First-principles data

HfNa2O3 [C2/m, no. 12] was studied in r²SCAN, where its bulk modulus equals 95 GPa. B1 ScSb was studied in GGA-PBEsol, where its lattice parameter along the a axis equals 5.810 Å, its volumetric mass density equals 5.647 g/cm^3, its mean nearest-neighbor separation equals 2.905 Å and its average bond length from Sc to its 6 closest atoms equals 2.905 Å. Experiment gives ScSb (Fm-3m) a = 5.85 Å (rock salt). Within PBE+D3(BJ), a sheet of MoWS2Se2 [Pm, no. 6] (2 layers) is found to have a cleavage energy of 0.6 J/m^2. Sn2NaAs2 [R-3m, no. 166] was studied in r²SCAN, where its volume equals 26 A^3/atom. When it is measured, the volume is 25.55 Å³/atom (diffraction). Within the Bethe-Salpeter equation (on r²SCAN's bands, from G0W0's gap), InOCl [Pmmn, no. 59] (gap: G0W0) is found to have a theoretical optical gap (first bright exciton, based on the G₀W₀ band gap) of 4.38 eV. In4Zn4Ir7Ba3 [Cmmm, no. 65] was studied in r²SCAN, where its shear modulus G equals 40 GPa and its modulus of elasticity in tension equals 108 GPa. Within r²SCAN, InTi2N [P6_3/mmc, no. 194] is found to have a theoretical electronic band gap of 0.0 eV. In experiments on InTi2N (P63/mmc), the band gap is 0 eV (Cr2AlC type, a metal, no gap). UGeSe [P4/nmm] was studied in r²SCAN, where its volume equals 23 A^3/atom. When UGeSe (I4/mmm) is measured, the volume is 21.87 Å³/atom (diffraction). Within r²SCAN, ScAl2 [I41/amd] is found to have a volumetric mass density of 3.03 g/cm^3, an energy relative to competing phases of 82 meV atom⁻¹, an E_coh of 4.19 eV per atom and a density of states at the Fermi level of 0.66 per eV per atom. When ScAl2 (Fd-3m) is measured, the density is 3.017 g/cm³ (X-ray density). Within r²SCAN, Y2CaSb2Te3 [I4/mmm, no. 139] is found to have a volumetric mass density of 5.79 g/cm^3, an energy relative to competing phases of 93 meV atom⁻¹, an E_coh of 4.13 eV per atom and a density of states at the Fermi level of 0.33 per eV per atom. ZrLi2Rb2Te4 [C2/m, no. 12] was studied in r²SCAN, where its ion-clamped dielectric constant equals 7.10, its frequency of the lowest-lying optical mode equals 50 cm⁻¹, its highest Γ-point phonon frequency including LO–TO splitting equals 360 cm⁻¹, its maximum refractive index n over all polarization directions equals 3.03 and its largest principal value of Z*(Zr) equals 8.61 e. Within LDA, PrFe2GaSn [I4mm] is found to have a ΔEf of -0.2 eV per atom.